According to r²SCAN+U, rutile-type copper(II) fluoride (P42/mnm) has a volume of 11.2 Å³ per atom. Measurements on CuF2 (P21/c) find a volume of 11.57 Å³/atom (diffraction).

According to vdW-DF-C09, PdPbF6 (R-3m) has a mean electron effective mass of 0.62 electron masses.

At the LDA level, PbSi5C6 (Pmm2) shows a lowest optical phonon at the zone centre (negative if imaginary) of 110.8 cm⁻¹.

At the HSE06 level, K2MgFeCl6 (C2/m) shows a sizes of the largest moments within atomic spheres (Fe) of 3.61 μB.

At the r²SCAN+rVV10 level, an Y3C(013) slab (Immm) (terminated by a half-occupied layer of Y, with a half-occupied layer of Y, a half-occupied layer of C, a half-occupied layer of Y, a half-occupied layer of Y and Y beneath) shows a tensile surface stress averaged over directions of 0.3 N/m.

At the r²SCAN with spin–orbit coupling level, Ga4SnS7 (Pmn21) shows a valence spin splitting of 6 meV and a conduction spin splitting of 5 meV.

According to HSE06, Y4AlGa3O12 (P-1) has a highest zone-centre vibration of the computed cell of 698.9 cm⁻¹ and an energy of mixing from YGaO3 and YAlO3 in the Pnma structure of 3.987 meV/atom.

According to r2SCAN, Ba4YZn5 (P4/mmm) has a permittivity at 633 nm (ε1) of -4.7 and a permittivity at 633 nm (ε2) of 12.

According to r²SCAN+rVV10 with HSE06 band edges, cubic SrTiO3(100)/cubic PbSe(100) has a valence offset (film less substrate) of -2.67 eV.

At the r2SCAN level, Co3PtPd (R3m) shows a lattice constant a of 2.647 Å and a lattice constant c of 31.63 Å.

According to r2SCAN, indium substituting for aluminum (site 2 of 2) in D022 tantalum trialuminide (I4/mmm) (1 out of 27) has a lattice constant a of 3.848 Å, a lattice constant c of 8.549 Å, a mean distance from the doped site to its 12 nearest neighbours of 2.872 Å and a change in volume per atom of 1.147 %.

According to r²SCAN with HSE06 band edges, Pt3Zn/Si(100) (remark: this method failed its lab check) has an electron barrier of 0.65 eV and a hole barrier of 0.47 eV.

According to r²SCAN+rVV10, NaCeP2Se6 (P21/c) has an other spins edge below the valence band top of 0.69 eV and an other spins edge above the conduction band bottom of 0.58 eV.

At the r²SCAN+U level, Ni2HfGeO6 (R3) (at 300 K) shows a lattice thermal conductivity (a) of 11 W/(m K), a lattice thermal conductivity (b) of 11 W/(m K) and a lattice thermal conductivity (c) of 12 W/(m K).

At the r²SCAN shifted to the HSE06 gap level, Na2Cr2O7·2H2O (P21) shows a refractive index at long wavelengths of 1.83, an electronic permittivity of 3.36, a refractive index at 589 nm of 1.89, a birefringence at long wavelengths of 0.078, a birefringence at 589 nm of 0.084 and a Abbe number of 19. Experiment gives it a refractive index of 1.6994 (at 589 nm, anisotropic crystal).

According to r2SCAN, a Gd2AlGe2(20-1) slab (C2/c) (Gd-terminated, with Ge beneath) has a surface energy of 0.96 J/m².